Simulation summary

## Pt4Be3 in I4/mmm
r2SCAN results
net moment: 0.0 μB/atom

## Ge2O3 in R-3c
r2SCAN results
density: 3.80 g/cm³
cohesive energy: 4.76 eV/atom

## KLuS2 in R-3m
r2SCAN+rVV10 results
static permittivity: 11

## MoZrTiN3 in I4mm
LDA results
remark: doubtful: it includes the strain energy of another functional's geometry
energy of formation: -1.6 eV/atom

## Si2Se3Cl2 in Imm2
r2SCAN+D4 results
density: 3.21 g/cm³

## rhombohedral Al4C3, uniaxial [0001] strain of +1.6%
PBEsol results
bulk modulus: 158 GPa
measured: unstrained Al4C3 (R-3m): bulk modulus 233 GPa

## ThMn2Al3 in P6/mmm
r2SCAN results
root-mean-square Fermi velocity: 4.93 10⁵ m/s
excess of the majority spin's squared plasma frequency over the minority's: 3.8 eV²

## KClO2 in Cmcm
r2SCAN results
net moment: 0.0 μB/atom

## SrMg3Tl in P4/nmm
r2SCAN, for the best-conducting or the mean polarisation results
energy of the lowest plasmon for the best-conducting or the mean polarisation: 10.25 eV

## LaPd2As2 in I4/mmm
PBEsol results
energy of formation: -0.9 eV/atom

## YIn2Cu3O6 in C2/m
HSE06 results
theoretical band gap: 2.4 eV

## NaSH in P4mm
HSE06 results
theoretical least direct gap: 3.83 eV

## HfZrSi2O8 in I-4m2, (110) plane strained biaxially by +2%
HSE06@PBE results
theoretical smallest direct gap: 7.298 eV

## tetragonal TlInTe2
r2SCAN+rVV10 results
remark: doubtful: it includes the strain energy of another functional's geometry
energy of formation: -0.5 eV/atom

## PtAlSi in F-43m
r2SCAN results
density: 8.52 g/cm³
cohesive energy: 5.44 eV/atom
states at Fermi level: 0.30 per eV per atom

## LaAu3 in P63/mmc
r2SCAN+rVV10 results
energy of formation: -0.7 eV/atom

## K3CuC4 in P42/mcm
r2SCAN results
density: 1.90 g/cm³
energy above competing phases: 262 meV/atom
cohesive energy: 4.38 eV/atom

## cubic LaAlO3 in Pm-3m, -1.5% uniaxial strain along [110]
PBE results
theoretical smallest direct gap: 3.484 eV
measured: unstrained LaAlO3 (rhombohedral perovskite, R-3c): band gap 5.5 eV (single crystal, 300 K, VUV optical absorption)

## Zr6N in P-31m
r2SCAN results
net moment: 0.0 μB/atom

## polar orthorhombic HfO2 in Pca21, (010) plane strained biaxially by +0.8%
PET-OMat-S (machine-learned potential) results
volume: 11 Å³/atom
measured: unstrained HfO2 (P21/c): volume 11.53 Å³/atom (diffraction)

## Cs2As3 in R-3c
r2SCAN+rVV10 results
net moment: 0.0 μB/atom

## KScTe2 in R-3m
r2SCAN+rVV10 results
volume: 32 Å³/atom

## Na2CdO2 in P42/nmc
r2SCAN results
net moment: 0.0 μB/atom

## Al2PAs in P3m1, applied [0001]–[1-100] shear of +2.4%
PBE results
hole mass (harmonic mean over directions): 0.354 m_e